HfFe3 (space group R-3m)
functional: r2SCAN+rVV10
density of states within about 0.4 eV of the Fermi energy: 0.877 states/eV per atom
degree of spin polarisation around EF: -56.04 %
maximum atom-resolved spin moment: 2.467 μB

cubic Sn7Si (space group P-43m)
functional: revPBE
density of states within about 0.4 eV of the Fermi energy: 0.065 states/eV per atom

VSiC2 (space group P3m1), Bi substituting for V (site 2 of 2), 12.5% Bi
functional: r²SCAN
density of states within about 0.4 eV of the Fermi energy: 0.362 states/eV per atom

rhombohedral TiWCP (space group R3m), substitutional Cl on the P site (Cl_P), 1 in 7
functional: LDA
density of states within about 0.4 eV of the Fermi energy: 0.476 states/eV per atom

orthorhombic Hf2VC3 (space group Immm)
functional: GGA-PBEsol
density of states within about 0.4 eV of the Fermi energy: 0.345 states/eV per atom
free-carrier plasma energy averaged over all directions: 4.367 eV
direction-averaged ρλ: 12.86 10⁻¹⁶ Ω m²
formation energy referenced to the Fm-3m phases of HfC and VC: 118.4 meV atom⁻¹

tetragonal TiNbC2 (space group P4/mmm), 1 + 1 superlattice
functional: r²SCAN
density of states within about 0.4 eV of the Fermi energy: 0.300 states/eV per atom
free-carrier plasma energy averaged over all directions: 6.046 eV
bare in-plane plasma frequency ωp,ab: 6.000 eV
free-carrier plasma energy in the c direction: 6.137 eV
direction-averaged ρλ: 9.739 10⁻¹⁶ Ω m²
ρ0λ within the basal plane: 9.797 10⁻¹⁶ Ω m²

orthorhombic Sr3Zn4Sb4 (space group Immm)
functional: r²SCAN
density of states within about 0.4 eV of the Fermi energy: 0.327 states/eV per atom

orthorhombic Mg3Al5 (space group Amm2)
functional: r²SCAN
density of states within about 0.4 eV of the Fermi energy: 0.379 states/eV per atom

Ga2Al2N3P (space group P3m1), Se substituting for P, 1 in 4
functional: LDA
density of states within about 0.4 eV of the Fermi energy: 0.089 states/eV per atom

B2 YCu
functional: GGA-PBE
density of states within about 0.4 eV of the Fermi energy: 0.717 states/eV per atom
arithmetic mean of the Voigt and Reuss shear moduli: 36.12 GPa
E_VRH: 92.91 GPa
elastic stiffness coefficient c11: 118.5 GPa
elastic stiffness coefficient c12: 49.38 GPa
elastic stiffness coefficient c44: 37.18 GPa
measured: C11 116 GPa, C12 48.4 GPa (300 K, experiment quoted from Morris et al. 2004), C44 31.9 GPa

HfNb3B8 (space group P6/mmm)
functional: GGA-PBEsol
density of states within about 0.4 eV of the Fermi energy: 0.288 states/eV per atom
arithmetic mean of the Voigt and Reuss shear moduli: 228.2 GPa
E_VRH: 543.5 GPa
elastic stiffness coefficient c11: 620.4 GPa
elastic stiffness coefficient c12: 108.3 GPa
elastic stiffness coefficient c13: 181.9 GPa

diamond-cubic Ge (space group Fd-3m), As substituting for Ge, 1 in 32
functional: GFN1-xTB (tight binding)
density of states within about 0.4 eV of the Fermi energy: 0.209 states/eV per atom

B1 TaC
functional: r²SCAN
density of states within about 0.4 eV of the Fermi energy: 0.301 states/eV per atom
free-carrier plasma energy averaged over all directions: 8.435 eV
direction-averaged ρλ: 7.006 10⁻¹⁶ Ω m²
measured: plasma energy 7.9 eV (fit to optical phase data)

tetragonal MoGeSi (space group I4mm)
functional: LDA
density of states within about 0.4 eV of the Fermi energy: 0.177 states/eV per atom

tetragonal FeW (space group P4/mmm), 3 + 3 superlattice
functional: GGA-PBEsol
density of states within about 0.4 eV of the Fermi energy: 0.790 states/eV per atom
degree of spin polarisation around EF: -14.51 %
maximum atom-resolved spin moment: 2.526 μB
free-carrier plasma energy averaged over all directions: 4.475 eV
bare in-plane plasma frequency ωp,ab: 4.550 eV
free-carrier plasma energy in the c direction: 4.322 eV

hexagonal TiMoSe4 (space group P-6m2)
functional: rev-vdW-DF2
density of states within about 0.4 eV of the Fermi energy: 0.327 states/eV per atom

LiCa (space group P4/mmm)
functional: GGA-PBEsol
density of states within about 0.4 eV of the Fermi energy: 0.932 states/eV per atom
highest phonon frequency at q = 0 for the cell used in the calculation: 266.7 cm^-1

Hf7TiC5 (space group Cm)
functional: revTPSS
density of states within about 0.4 eV of the Fermi energy: 0.416 states/eV per atom

AlB2-type VB2 (space group P6/mmm)
functional: GGA-PBEsol
density of states within about 0.4 eV of the Fermi energy: 0.375 states/eV per atom
arithmetic mean of the Voigt and Reuss shear moduli: 259.2 GPa
E_VRH: 603.6 GPa
elastic stiffness coefficient c11: 714.2 GPa
elastic stiffness coefficient c12: 122.2 GPa
elastic stiffness coefficient c13: 132.4 GPa
measured: Young's modulus 510 GPa

alpha-MoB2 (space group P6/mmm)
functional: GGA-PBEsol
density of states within about 0.4 eV of the Fermi energy: 0.474 states/eV per atom
arithmetic mean of the Voigt and Reuss shear moduli: 166.2 GPa
E_VRH: 425.3 GPa
elastic stiffness coefficient c11: 606.8 GPa
elastic stiffness coefficient c12: 146.9 GPa
elastic stiffness coefficient c13: 246.3 GPa
measured: MoB2 (phase not stated): Young's modulus 569 GPa

orthorhombic HFeO2 (space group Pmn2_1), substitutional Ga on the Fe site (Ga_Fe), 1 in 8
functional: GGA-PBEsol
density of states within about 0.4 eV of the Fermi energy: 0.455 states/eV per atom
degree of spin polarisation around EF: -87.27 %
net spin magnetization integrated over the cell: 7 μB
maximum atom-resolved spin moment: 0.866 μB

K3Ba (space group Fm-3m)
functional: LDA
density of states within about 0.4 eV of the Fermi energy: 1.153 states/eV per atom
mixing energy relative to K and Ba in the Im-3m structure: 132.5 meV atom⁻¹

MoTe2, atomically thin sheet
functional: rSCAN
density of states within about 0.4 eV of the Fermi energy: 0.243 states/eV per atom

ZrTiSe2Te2 (space group Pm), As substituting for Se (next to 2 Ti and 1 Zr), 1 in 8
functional: PBE+D3(BJ)
density of states within about 0.4 eV of the Fermi energy: 0.351 states/eV per atom

AlB7P8 (space group Imm2), at 1.5 GPa
functional: PBE+D3(BJ)
density of states within about 0.4 eV of the Fermi energy: 0.064 states/eV per atom

zincblende GaBi, substitutional Se on the Bi site (Se_Bi), 6.25% Se
functional: WC
density of states within about 0.4 eV of the Fermi energy: 0.132 states/eV per atom

Co2TiRuSi8 (space group Pmm2), on the lattice of Co2NiRuSi8
functional: AM05
density of states within about 0.4 eV of the Fermi energy: 0.394 states/eV per atom

monoclinic PtNi3Si4 (space group Pm)
functional: GGA-PBE
density of states within about 0.4 eV of the Fermi energy: 0.283 states/eV per atom

MgVPCl (space group P4/mmm), -0.75% biaxial strain in the (001) plane
functional: GGA-PBE
remark: doubtful
density of states within about 0.4 eV of the Fermi energy: 0.655 states/eV per atom

tetragonal CaIn2Si2 (space group P4mm), substitutional Mg on the In site (Mg_In), 12.5% Mg
functional: r²SCAN
remark: doubtful
density of states within about 0.4 eV of the Fermi energy: 0.207 states/eV per atom

HfTiN2 (space group P4/mmm), 1 + 1 superlattice
functional: revPBE
density of states within about 0.4 eV of the Fermi energy: 0.407 states/eV per atom

tetragonal YSe (space group I4/mmm), neutral Y interstitial (Y_i), under -2% of biaxial strain in the (001) plane, 32-atom cell
functional: GGA-PBE
density of states within about 0.4 eV of the Fermi energy: 0.493 states/eV per atom